DFT results

At the Boltzmann equation in the hybrid HSE06 level, Na2NiO2 [Immm, no. 71] (temperature: 300) shows a direction-averaged lattice thermal conductivity κ_lat at 300 K from the HSE06 phonon BTE of 21.31 W m⁻¹ K⁻¹, a smallest eigenvalue of the HSE06 κ_l tensor at 300 K of 9.37 W m⁻¹ K⁻¹, a lattice thermal conductivity anisotropy κ_max/κ_min at 300 K (HSE06) of 4.8, a mean fractional phonon linewidth ⟨Γ/ω⟩ at T = 300 K from HSE06 of 1.6 % and a coherence (tunnelling) conductivity normalised to total κ_L at 300 K (HSE06 + BTE) of 1.23 %. According to Boltzmann equation in the hybrid HSE06+D3, β-GaS [P63/mmc] (temperature: 300) has a direction-averaged lattice thermal conductivity κ_lat at 300 K from the HSE06 phonon BTE of 29.19 W m⁻¹ K⁻¹, a smallest eigenvalue of κ_lat (HSE06, phonon BTE, T = 300 K) of 4.39 W m⁻¹ K⁻¹, a κ_ph anisotropy ratio (max/min, 300 K, HSE06-BTE) of 9.48, an average phonon linewidth as a percentage of frequency at 300 K from a BTE calculation at the HSE06 level of 0.50 % and a coherence (tunnelling) conductivity normalised to total κ_L at 300 K (HSE06 + BTE) of 0.00 %. Experiment gives it a thermal conductivity of 10 W/(m K) (single crystal, in the basal plane, 295 K, steady-state heat flow). At the Boltzmann equation in the hybrid HSE06 level, LiCrGeO4 [Imma] (temperature: 300) (remark: without scattering by spins) shows a direction-averaged lattice thermal conductivity κ_lat at 300 K from the HSE06 phonon BTE of 26.95 W m⁻¹ K⁻¹, a smallest eigenvalue of κ_lat (HSE06, phonon BTE, T = 300 K) of 23.74 W m⁻¹ K⁻¹ and a κ_ph anisotropy ratio (max/min, 300 K, HSE06-BTE) of 1.24. According to Boltzmann equation in the hybrid HSE06, Ti2Co2SnTe [P-4m2] (temperature: 300) has a direction-averaged lattice thermal conductivity κ_lat at 300 K from the HSE06 phonon BTE of 20.80 W m⁻¹ K⁻¹, a smallest eigenvalue of κ_lat (HSE06, phonon BTE, T = 300 K) of 19.54 W m⁻¹ K⁻¹, a κ_ph anisotropy ratio (max/min, 300 K, HSE06-BTE) of 1.10, an average phonon linewidth as a percentage of frequency at 300 K from a BTE calculation at the HSE06 level of 0.41 % and a coherence (tunnelling) conductivity normalised to total κ_L at 300 K (HSE06 + BTE) of 0.53 %.